Calculated properties

[DFT-r2SCAN] Sr₈Ni₄O₁₅ (P-4m2, tetragonal): mean atomic volume = 13 Å³/atom
[DFT-r2SCAN] beta-ZrNiH (Cmcm, orthorhombic): mean atomic volume = 11 Å³/atom; vs observed: volume = 11.76 Å³/atom (diffraction)
[PET-MAD-S 1.6 (machine-learned potential)] Ti₂Cr (Cmcm, orthorhombic), uniaxial [010] strain of -2.4%: mean atomic volume = 15 Å³/atom
[r²SCAN+U] SrCaCrF₇ (Pnma, orthorhombic): mean atomic volume = 14 Å³/atom
[DFT-r2SCAN] LaIn₂ (Fd-3m, cubic): mean atomic volume = 27 Å³/atom
[SCAN] ZrGe (F-43m): mean atomic volume = 29 Å³/atom
[DFT-PBEsol] SrCu₂Al₃ (P6/mmm, hexagonal): mean atomic volume = 18 Å³/atom
[DFT-r2SCAN] Sr₂Ni₅Cu₁₂ (R-3m, rhombohedral): mean atomic volume = 14 Å³/atom
[DFT-r2SCAN] NaAuO₂ (P2₁/c, monoclinic): mean atomic volume = 14 Å³/atom
[DFT-r2SCAN] Y6Pd16Al7 (Fm-3m): mean atomic volume = 17 Å³/atom
[DFT-PBEsol] OsGeSi (P4mm, tetragonal): mean atomic volume = 15 Å³/atom
[DFT-PBEsol] Sc₂Pt₂Zn (C2/m, monoclinic): mean atomic volume = 18 Å³/atom
[PET-OMat-S (machine-learned potential)] MnFe₂Ni₈ (C2/m, monoclinic), uniaxial [100] strain of +3.6%: mean atomic volume = 11 Å³/atom
[DFT-PBEsol] Ba2CaTaO6 (C2/m), -1% biaxial strain in the (001) plane: mean atomic volume = 15 Å³/atom
[DFT-r2SCAN] CaPt₂AlSi (P4/nmm, tetragonal): mean atomic volume = 18 Å³/atom
[DFT-r2SCAN] V₅Cr (Cmmm, orthorhombic): mean atomic volume = 13 Å³/atom
[r²SCAN+rVV10] C₁₅H₁₆N₂OS (P2₁, monoclinic): mean atomic volume = 9 Å³/atom
[DFT-r2SCAN] ordered CaAl₃.₅Ga₀.₅O₇ (P1, triclinic): mean atomic volume = 13 Å³/atom
[DFT-r2SCAN] Rb₄HgF₇ (C2/m, monoclinic): mean atomic volume = 21 Å³/atom
[DFT-PBEsol] PbSi₅C₃Ge₃ (P3m1, trigonal): mean atomic volume = 16 Å³/atom
[CHGNet 0.3.0 (machine-learned potential)] Ag₃Cu₂F₇ (I4/mmm, tetragonal), at 16 GPa: mean atomic volume = 12 Å³/atom
[vdW-DF2] ordered In₀.₅Ga₀.₅Te₀.₅S₀.₅ (Pm, monoclinic): mean atomic volume = 33 Å³/atom
[DFT-r2SCAN] Pd6Ge2Sb (P-62m): mean atomic volume = 16 Å³/atom
[DFT-r2SCAN] Zn₃GaO₄ (I-42m, tetragonal): mean atomic volume = 12 Å³/atom